zincblende CdSe, +1.6% equibiaxial strain in (001)
functional: PBEsol
polycrystalline longitudinal elastic wave velocity v_l: 3.557 km s⁻¹
aggregate shear-wave velocity V_S: 1.665 km s⁻¹
Debye temperature derived from elastic moduli: 182.8 K
measured: unstrained CdSe (P63mc): longitudinal speed of sound 3.86 km/s (300 K), Debye temperature 182 K; unstrained CdSe (hexagonal, class 6mm, P63mc): transverse speed of sound 1540 m/s (piezoelectrically stiffened shear mode v4D)

Ga4SbN3 [P-43m]
functional: PBEsol
polycrystalline longitudinal elastic wave velocity v_l: 5.300 km s⁻¹
aggregate shear-wave velocity V_S: 2.571 km s⁻¹
Debye temperature derived from elastic moduli: 349.1 K

AlCuTi [F-43m, No. 216]
functional: SevenNet-0 (machine-learned potential)
polycrystalline longitudinal elastic wave velocity v_l: 5.653 km s⁻¹
aggregate shear-wave velocity V_S: 2.603 km s⁻¹
Debye temperature derived from elastic moduli: 344.0 K

Al4GaIn5P10 [Pm, No. 6]
functional: MACE-MPA-0+D3(BJ) (machine-learned potential)
polycrystalline longitudinal elastic wave velocity v_l: 5.841 km s⁻¹
aggregate shear-wave velocity V_S: 3.056 km s⁻¹
Debye temperature derived from elastic moduli: 358.3 K

Al2NiRu [Fm-3m, No. 225]
functional: PET-OMAD-S (machine-learned potential)
polycrystalline longitudinal elastic wave velocity v_l: 6.516 km s⁻¹
aggregate shear-wave velocity V_S: 3.551 km s⁻¹
Debye temperature derived from elastic moduli: 509.4 K

PbY3S4 [Pm-3m, No. 221]
functional: PBEsol
polycrystalline longitudinal elastic wave velocity v_l: 5.010 km s⁻¹
aggregate shear-wave velocity V_S: 2.729 km s⁻¹
Debye temperature derived from elastic moduli: 325.1 K

L12 Ir3Ta [Pm-3m, No. 221]
functional: PET-OMAD-S (machine-learned potential)
polycrystalline longitudinal elastic wave velocity v_l: 5.269 km s⁻¹
aggregate shear-wave velocity V_S: 3.091 km s⁻¹
Debye temperature derived from elastic moduli: 417.1 K

PbGe3O8 [Immm, No. 71]
functional: PBEsol
polycrystalline longitudinal elastic wave velocity v_l: 6.447 km s⁻¹
aggregate shear-wave velocity V_S: 3.361 km s⁻¹
Debye temperature derived from elastic moduli: 509.9 K

SnPb3SeS3 [Pm-3m]
functional: PBE
remark: doubtful
polycrystalline longitudinal elastic wave velocity v_l: 3.596 km s⁻¹
aggregate shear-wave velocity V_S: 2.039 km s⁻¹
Debye temperature derived from elastic moduli: 224.0 K

face-centered cubic Pt, pressurized to 5 GPa
functional: PET-OMAD-S (machine-learned potential)
polycrystalline longitudinal elastic wave velocity v_l: 4.012 km s⁻¹
aggregate shear-wave velocity V_S: 1.453 km s⁻¹
Debye temperature derived from elastic moduli: 200.5 K
measured: Pt (Fm-3m) at ambient pressure: longitudinal speed of sound 3988 m/s (polycrystal, 293 K), transverse speed of sound 1730 m/s (293 K), Debye temperature 225 K

B2 YRh [Pm-3m]
functional: PET-OMAD-S (machine-learned potential)
polycrystalline longitudinal elastic wave velocity v_l: 4.295 km s⁻¹
aggregate shear-wave velocity V_S: 1.948 km s⁻¹
Debye temperature derived from elastic moduli: 243.8 K

SrIr2 [Fd-3m]
functional: PET-OMAD-S (machine-learned potential)
polycrystalline longitudinal elastic wave velocity v_l: 4.035 km s⁻¹
aggregate shear-wave velocity V_S: 1.966 km s⁻¹
Debye temperature derived from elastic moduli: 248.4 K
measured: Debye temperature 214 K (cubic Laves phase C15 (MgCu2 type), ceramic, calorimetric, specific heat)

zincblende AlP, -3% equibiaxial strain in (001)
functional: PBEsol
polycrystalline longitudinal elastic wave velocity v_l: 8.055 km s⁻¹
aggregate shear-wave velocity V_S: 4.291 km s⁻¹
Debye temperature derived from elastic moduli: 527.6 K
measured: unstrained AlP (F-43m): Debye temperature 687 K (300 K)

Cu3SbTe4 [P-43m, No. 215]
functional: PET-OMAD-S (machine-learned potential)
polycrystalline longitudinal elastic wave velocity v_l: 3.074 km s⁻¹
aggregate shear-wave velocity V_S: 1.403 km s⁻¹
Debye temperature derived from elastic moduli: 163.1 K

half-Heusler LiInGe [F-43m]
functional: PET-OMAD-S (machine-learned potential)
polycrystalline longitudinal elastic wave velocity v_l: 4.097 km s⁻¹
aggregate shear-wave velocity V_S: 2.445 km s⁻¹
Debye temperature derived from elastic moduli: 293.2 K

half-Heusler LuNiSb [F-43m]
functional: PET-OMAD-S (machine-learned potential)
polycrystalline longitudinal elastic wave velocity v_l: 4.258 km s⁻¹
aggregate shear-wave velocity V_S: 2.341 km s⁻¹
Debye temperature derived from elastic moduli: 286.8 K
measured: longitudinal speed of sound 4.5 km/s (polycrystal, 295 K, ultrasonic pulse measurement), transverse speed of sound 2.585 km/s (polycrystal, 295 K, ultrasonic pulse measurement)

Mg3InC [Pm-3m]
functional: PET-OMat-S (machine-learned potential)
polycrystalline longitudinal elastic wave velocity v_l: 5.479 km s⁻¹
aggregate shear-wave velocity V_S: 3.133 km s⁻¹
Debye temperature derived from elastic moduli: 393.9 K

zincblende BP, uniaxially strained by +2.4% along [111]
functional: PBEsol
polycrystalline longitudinal elastic wave velocity v_l: 11.18 km s⁻¹
aggregate shear-wave velocity V_S: 7.338 km s⁻¹
Debye temperature derived from elastic moduli: 1052 K
measured: unstrained BP (F-43m): Debye temperature 985 K

Sr4H4Br3Cl [I4mm, No. 107]
functional: PBEsol
polycrystalline longitudinal elastic wave velocity v_l: 4.029 km s⁻¹
aggregate shear-wave velocity V_S: 2.312 km s⁻¹
Debye temperature derived from elastic moduli: 279.7 K

Sn2SiO4 [Fd-3m]
functional: PBEsol
polycrystalline longitudinal elastic wave velocity v_l: 5.409 km s⁻¹
aggregate shear-wave velocity V_S: 2.145 km s⁻¹
Debye temperature derived from elastic moduli: 302.1 K

NaCl-type InP
functional: PET-OMAD-S (machine-learned potential)
polycrystalline longitudinal elastic wave velocity v_l: 4.689 km s⁻¹
aggregate shear-wave velocity V_S: 2.523 km s⁻¹
Debye temperature derived from elastic moduli: 307.1 K
measured: InP (F-43m): longitudinal speed of sound 5.16 km/s, Debye temperature 425 K (quoted as acoustic-phonon Debye temperature, approximate); InP (zincblende, F-43m): transverse speed of sound 3.103 km/s (300 K, one of two shear modes)

Y3PbC [Pm-3m]
functional: PET-OMAD-S (machine-learned potential)
polycrystalline longitudinal elastic wave velocity v_l: 4.813 km s⁻¹
aggregate shear-wave velocity V_S: 2.996 km s⁻¹
Debye temperature derived from elastic moduli: 346.1 K

B1 TiC
functional: PET-MAD-S 1.6 (machine-learned potential)
polycrystalline longitudinal elastic wave velocity v_l: 9.994 km s⁻¹
aggregate shear-wave velocity V_S: 6.053 km s⁻¹
Debye temperature derived from elastic moduli: 916.9 K
measured: longitudinal speed of sound 10.09 km/s (ceramic, 96% dense, pulse-echo ultrasonic), transverse speed of sound 6.1 km/s (ceramic, 96% dense, pulse-echo ultrasonic), Debye temperature 923 K

AlGaPSb [Pmm2, No. 25], uniaxially strained by -1.2% along [010]
functional: PBEsol
polycrystalline longitudinal elastic wave velocity v_l: 5.240 km s⁻¹
aggregate shear-wave velocity V_S: 2.950 km s⁻¹
Debye temperature derived from elastic moduli: 338.2 K